First-principles data

Within r2SCAN+rVV10, C24H46Cl2P2Pt (#2) is found to have a nearest neighbours (C–H) of 1.09 Å, a nearest neighbours (C–P) of 1.83 Å, a nearest neighbours (Pt–P) of 2.31 Å and a nearest neighbours (Pt–Cl) of 2.32 Å.
Ta2GaSe2 (#166) (+0.75% (0001) biaxial strain) was studied in rev-vdW-DF2, where its density of states within about 0.2 eV of the Fermi level equals 0.453 states/eV per atom, its energy relative to the unstrained cell equals 1.130 meV/atom and its mean in-plane stress, positive in tension equals 1.252 GPa.
Within r²SCAN, Ni2MnSi (Fm-3m) is found to have a net moment of 1.07 μB/atom.
Within r2SCAN+rVV10, CdSb2 (I4122) (at 300 K) is found to have a lattice thermal conductivity (a) of 1.4 W/(m K), a lattice thermal conductivity (b) of 1.4 W/(m K) and a lattice thermal conductivity (c) of 2.5 W/(m K).
Hf2CoSi2 (#12) was studied in r²SCAN (remark: metallic, and in good metals electrons carry most of the heat), where its bulk over shear modulus equals 1.55, its longitudinal sound speed equals 5.63 km/s, its transverse sound speed equals 3.32 km/s, its mean sound speed equals 3.68 km/s, its Debye temperature equals 440 K and its minimum lattice thermal conductivity equals 1.1 W/(m K).
Within BLYP, Sc5Si3 (#193) is found to have an energy of formation of -0.69 eV/atom. In the lab, Sc5Si3 (P63/mcm) shows a formation enthalpy of -719.1 kJ/mol (solute-solvent drop calorimetry at 1473 K).
In4AlP4Sb (Imm2) (-1.5% biaxial strain in the (001) plane) was studied in GGA-PBEsol, where its volume equals 25.6 Å³/atom.
a (10-10)-oriented hexagonal ScRuSi surface (5.9 Å thick film) was studied in r²SCAN, where its mean distance to the nearest neighbour equals 2.524 Å, its distance between the film's outermost nuclei equals 4.589 Å and its shortest distance between two atoms equals 2.380 Å.